First-principles data

La2Ti2SiO9 (C2/m), holes
functional: r2SCAN with spin–orbit coupling
peak τ-scaled power factor σS²/τ at room temperature: 8.0 ×10¹⁰ W/(m K² s)
peak τ-scaled power factor σS²/τ at 600 K: 12 ×10¹⁰ W/(m K² s)
peak τ-scaled power factor σS²/τ at 900 K: 13 ×10¹⁰ W/(m K² s)

YAG garnet
functional: vdW-DF-cx
atomic volume: 10.8 Å³ per atom
measured: volume 10.77 Å³/atom (293 K, diffraction)

CaRh5As2 (No. 71)
functional: r2SCAN meta-GGA
fraction of the positive contribution to thermal expansion canceled by modes with negative Grüneisen parameters at room temperature (r2SCAN): 0.00 %
orientationally averaged coefficient of linear thermal expansion αL at room temperature from fully quasiharmonic r²SCAN calculations: 12.1 10⁻⁶/K
thermally induced film stress on silicon per unit temperature difference (from the r2SCAN expansion coefficient): 2.15 MPa/K

terbium (No. 194)
functional: r2SCAN meta-GGA
modulus of rigidity (G): 25.4 GPa
Young's modulus of elasticity: 62.5 GPa
Poisson ratio (ν): 0.23
volumetric mass density: 8.16 g/cc
B: 38.7 GPa
universal anisotropy factor AU: 0.09
measured: Tb (hcp, P63/mmc): shear modulus 22.1 GPa, Young's modulus 55.7 GPa (298 K), density 8.27 g/cm³; Tb (α, P63/mmc): Poisson's ratio 0.261 (298 K); Tb (α, close-packed hexagonal, P63/mmc): bulk modulus 38.7 GPa (300 K)

chalcopyrite copper aluminum diselenide, Cu(Al) defect
functional: DD-RSH-CAM
(−/2−) CTL above the VBM: 2.04 eV
(−/2−) CTL below the CBM: 1.00 eV

Mg5ZnO6 (C2/m)
functional: Boltzmann equation in the hybrid HSE06
κph anisotropy ratio (max/min, 300 K, HSE06-BTE): 1.11
lattice contribution to the thermal conductivity at room temperature, minimized over direction (Boltzmann equation, HSE06 hybrid functional): 16.62 W m-1 K-1
mean phonon Γ/ω (HSE06, 300 K): 1.3 %
direction-averaged lattice thermal conductivity κ_lat at room temperature from the HSE06 phonon BTE: 17.38 W m-1 K-1

SbSe2 (C2/m)
functional: r2SCAN+rVV10
volumetric mass density: 5.64 g/cc
ΔE vs. competing phases: -2 meV/atom
cohesive energy: 2.98 eV atom⁻¹

RbKNaAs (No. 186)
functional: SOGGA
atomic volume: 33.3 Å³ per atom

CaScGa2 (No. 38)
functional: r2SCAN meta-GGA
ħω_p: 2.60 eV
rms Fermi velocity ⟨v_F²⟩^(1/2): 3.73 ×10⁵ m/s
ρλ: 29.9 ×10⁻¹⁶ Ω m²
minimum plasma frequency: 1.17 eV
maximum plasma frequency: 4.01 eV
ρλ product along the best axis: 12.9 ×10⁻¹⁶ Ω m²

Sc2MgHf (No. 123)
functional: r2SCAN meta-GGA
average partial charge on scandium by Bader partitioning: 1.03 e
average partial charge on magnesium by Bader partitioning: -0.53 e
average partial charge on hafnium by Bader partitioning: -1.54 e

Sc6FeRh5 (No. 71)
functional: r2SCAN meta-GGA
average partial charge on scandium by Bader partitioning: 1.53 e
average partial charge on iron by Bader partitioning: -1.08 e
average partial charge on rhodium by Bader partitioning: -1.63 e

HfF (Pm-3m)
functional: r2SCAN meta-GGA
remark: the magnetic order is undecided
magnetic moment per atom: 0.07 Bohr magnetons per atom

Re2C (P63/mmc), (10-10) surface
functional: r2SCAN meta-GGA
E_vac − EF: 5.06 eV

MgZr2Au3, (101) thin film, thickness ≈ 12 Å, indexed as {301} in the underlying tetragonal cell, Cu substituted for the outermost Au
functional: HSE06 hybrid DFT
E_vac − EF: 3.84 eV

H interstitial at the interface between Si0.75Ge0.25 and the Si(001) substrate, 1.69×10¹⁴ atoms/cm²
functional: HSE06 hybrid DFT
remark: the alloy is an ordered stand-in
energy change on moving from the main interface site to an interstitial site in the bulk of silicon: 0.02 eV
energy difference, interfacial interstitial minus principal interface site: 0.00 eV
ΔE (interstitial in Si0.75Ge0.25 interior minus main interface site): 0.02 eV

Sn3PoSe8 (No. 166)
functional: r2SCAN+rVV10
convex hull distance ΔE_hull: 12 meV/atom
cohesive energy: 3.22 eV atom⁻¹
volumetric mass density: 6.02 g/cc
spin-orbit-corrected formation energy per atom: -0.317 eV atom⁻¹